Cs2RbScBr6 [Pmmn, #59]; HSE06; theoretical least direct gap: 4.72 eV; theoretical band gap with spin-orbit coupling: 4.64 eV
NpOF3 [C2/m, #12]; HSE06; theoretical least direct gap: 3.68 eV
HgIn2S4 [Fd-3m, #227], r²SCAN-relaxed geometry; LC-ωPBE; theoretical least direct gap: 6.53 eV; vs experiment: smallest direct gap 1.75 eV (optical reflection)
CoPdO4 [P2_1/c, #14]; HSE06; theoretical least direct gap: 1.13 eV
Tl2SnS3 [C2/m, #12]; B3LYP; theoretical least direct gap: 2.15 eV; vs experiment: band gap 1.44 eV (monoclinic)
Ag3BiF6 [P2_1/c, #14]; HSE06; theoretical least direct gap: 4.22 eV; theoretical band gap with spin-orbit coupling: 3.73 eV; theoretical least direct gap with spin-orbit coupling: 4.16 eV
SrZrN2 [I4_1/amd, #141]; HSE06; theoretical least direct gap: 0.77 eV; theoretical band gap with spin-orbit coupling: 0.70 eV; theoretical least direct gap with spin-orbit coupling: 0.72 eV
FeO [C2/m, #12]; HSE06; theoretical least direct gap: 1.72 eV
TlNiTeO6 [P4_2nm, #102]; HSE06; theoretical least direct gap: 1.24 eV; theoretical band gap with spin-orbit coupling: 1.17 eV
Fr2NaSbBr6 [Fm-3m, #225]; r2SCAN+rVV10; theoretical least direct gap: 2.98 eV; theoretical band gap with spin-orbit coupling: 2.67 eV; theoretical least direct gap with spin-orbit coupling: 2.89 eV
Ba5Mn5O14 [Ama2]; HSE06; theoretical least direct gap: 2.91 eV
Rb2KNa3Br6 [C2/m, #12]; HSE06; theoretical least direct gap: 5.41 eV; theoretical band gap with spin-orbit coupling: 5.24 eV; theoretical least direct gap with spin-orbit coupling: 5.24 eV
Cu2BeGeSe4 [I-42m, #121]; HSE06; theoretical least direct gap: 0.81 eV
Rb5BiO4F2 [Amm2, #38]; HSE06; theoretical least direct gap: 3.72 eV; theoretical band gap with spin-orbit coupling: 3.74 eV; theoretical least direct gap with spin-orbit coupling: 3.74 eV
CdPuF6 [Fm-3m, #225]; HSE06; theoretical least direct gap: 3.96 eV
C19H17NO3 [P-1]; HSE06; theoretical least direct gap: 2.80 eV; theoretical band gap with spin-orbit coupling: 2.78 eV